crystal & space group & case & functional & remark & result & expt. \\
\hline
Ca3N4 & C2/m, No. 12 & - & r2SCAN & - & volume-normalised absorption cross-section of a small spherical particle in water over 400–700 nm 30 μm²/μm³; volume-normalised absorption cross-section of a small spherical particle in water over 700–1350 nm 12 μm²/μm³ & - \\
Ba3CdTi2O8 & P-3m1 & - & r2SCAN & - & energy above hull (E_hull) 29 meV atom⁻¹; cohesive energy 5.82 eV/atom; density 5.41 g/cm3 & - \\
Rb2TlCeSe4 & P2/m & - & r²SCAN+rVV10 & - & DOS at EF with SOC 0.81 per eV per atom & - \\
CsLiTcBr6 & P312 & - & r²SCAN+rVV10 & - & energy above hull (E_hull) 81 meV atom⁻¹; cohesive energy 3.15 eV/atom; density 3.76 g/cm3 & - \\
GePH & Cmc21 & - & r²SCAN+rVV10 shifted to the HSE06 gap & - & refractive index along the a axis at 589 nm 3.49; refractive index nb at 589 nm 3.23; c-axis refractive index at 589 nm 3.61 & - \\
Sn(100) on IrO2(100) (rutile structure) & - & - & r²SCAN+rVV10 & this method failed its lab check & work of separation (WoS) 2.22 J m⁻²; contact angle (CA) 0 ° & - \\
C24H12Br2O6 & P-1, No. 2 & - & r²SCAN + spin-orbit coupling & - & spin-orbit-induced spin splitting in the valence band 0.00 meV; valence-band spin-splitting coefficient α 0.00 eV Å; spin splitting ΔCB 0.00 meV; spin-splitting coefficient α for conduction electrons 0.00 eV Å & - \\
La8Ga2Sn & C2/m, No. 12 & - & r2SCAN & - & real relative permittivity (n² − k²) at 633 nm -7.2; ε2 at 633 nm 24 & - \\
CsAg2VO4 & I-42m, No. 121 & - & HSE06 & - & calculated energy gap 3.01 eV & - \\
lanthanum disilicide (LaSi2) & P4_2/mmc, No. 131 & - & r2SCAN & - & calculated energy gap 0.00 eV & LaSi2 (I41/amd): band gap = 0 eV (a metal, no gap) \\
Sr8SnPbO12 & R-3 & +2% uniaxial strain along [11-20] & mBJ & - & 50th-percentile optical transition energy 9.511 eV & - \\
CeNiZn2 & Cmcm, No. 63 & - & r2SCAN & - & zz component of the Ni electric-field-gradient tensor in its principal axis system 12.9 ×10²¹ V/m²; asymmetry parameter η of the Ni EFG tensor 0.10; magnitude of the Ni quadrupole coupling constant 50.6 MHz; highest-frequency Ni NQR line 25.3 MHz; zz component of the Zn electric-field-gradient tensor in its principal axis system 1.89 ×10²¹ V/m²; asymmetry parameter η of the Zn EFG tensor 0.56 & - \\
Sc2Ti4Al3C3 & C2/c, No. 15 & - & r2SCAN & - & elastic modulus c11 285 GPa; elastic modulus c12 69.0 GPa; elastic modulus c13 46.1 GPa; elastic modulus c22 282 GPa; elastic modulus c23 46.1 GPa; elastic modulus c33 263 GPa & - \\
CuMnTeO6 & P4_2nm, No. 102 & at 600 kelvin & r²SCAN+U & - & frequency ω at which the normalized cumulative κL reaches 50% 97 cm⁻¹; frequency ω at which the normalized cumulative κL reaches 90% 233 cm⁻¹ & - \\
SrAl2Te4 & I422, No. 97 & temperature: 300 & r²SCAN+rVV10 & - & phonon thermal conductivity κph in the direction where it is highest, from the Boltzmann equation with r2SCAN at 300 K 2.95 W m⁻¹ K⁻¹; κL (avg., isotopically pure, 300 K, r2SCAN-BTE) 1.70 W m⁻¹ K⁻¹; τ_4ph⁻¹/τ_tot⁻¹ for heat-carrying modes (r2SCAN-BTE, T = 300 K) 13.0 %; cutoff MFP giving half of the total lattice thermal conductivity at 300 K by the BTE with the r2SCAN meta-GGA 13.8 nm; κ_lat along the a axis at 300 K from the phonon Boltzmann equation in r2SCAN 1.04 W m⁻¹ K⁻¹; κph(300 K) parallel to b from the Peierls–Boltzmann equation at the r²SCAN level 1.04 W m⁻¹ K⁻¹ & - \\
Lu2SnO4 & P2_12_12_1, No. 19 & - & r²SCAN+rVV10 & - & volume per atom 14.3 Å³/atom & - \\
K7SrGd2B15O30 & R32, No. 155 & - & r²SCAN shifted to the HSE06 gap & - & refractive index in the long-wavelength limit 1.54; optical permittivity ε_opt 2.37; index of refraction at 589 nm 1.55; Δn(λ → ∞) 0.003; refractive-index anisotropy at 589 nm 0.003; constringence 70 & - \\
TmSc3(BO3)4 & P-1 & - & r²SCAN shifted to the HSE06 gap & - & refractive index for 589 nm light polarised at an angle of 30° to the b-axis 1.78; index of refraction at 589 nm along a principal axis tilted 7° from a 1.84; principal index of refraction at λ = 589 nm with vibration direction 45° from c 1.84 & - \\
Tb2Tl & Pmmn, No. 59 & - & r2SCAN & - & shear modulus μ 27.2 GPa; Young's modulus E 70.6 GPa; Poisson's ratio 0.30; density 10.2 g/cm3; bulk modulus −V(∂P/∂V) 57.8 GPa; universal elastic anisotropy index 0.75 & - \\
SrP5 & P2_1/m, No. 11 & - & r2SCAN & - & 3p orbital population per P atom (occupied states) 3.6; phosphorus 3p band centre (filled states only, Fermi level at zero) -3.70 eV & - \\
La2Cr2C3 & C2/m, No. 12 & - & r2SCAN & - & largest on-site spin moment (sphere-integrated) 0.91 μB & - \\
Sn5Te6 & R-3m & - & r2SCAN & - & electron–phonon mass-enhancement parameter λ 0.53; relative contribution of the three lowest phonon branches to λ 18 %; superconducting Tc 0.68 K; Tc^aniso 0.75 K; McMillan superconducting critical temperature 0.80 K; Allen–Dynes Tc 0.82 K & - \\
CaIn2P2 & R-3m, No. 166 & - & r²SCAN and r²SCAN+rVV10 & - & optical permittivity ε_opt 10.1; vibrational part of the static dielectric constant 6.75; refraction index 3.18; birefringence δ 0.165; sub-gap reflectivity R 0.272; αel 22.1 Å³ per formula unit & - \\
BaPt2In2 & C2/c & - & r2SCAN & - & worst-axis ρ0λ 27.4 ×10⁻¹⁶ Ω m² & - \\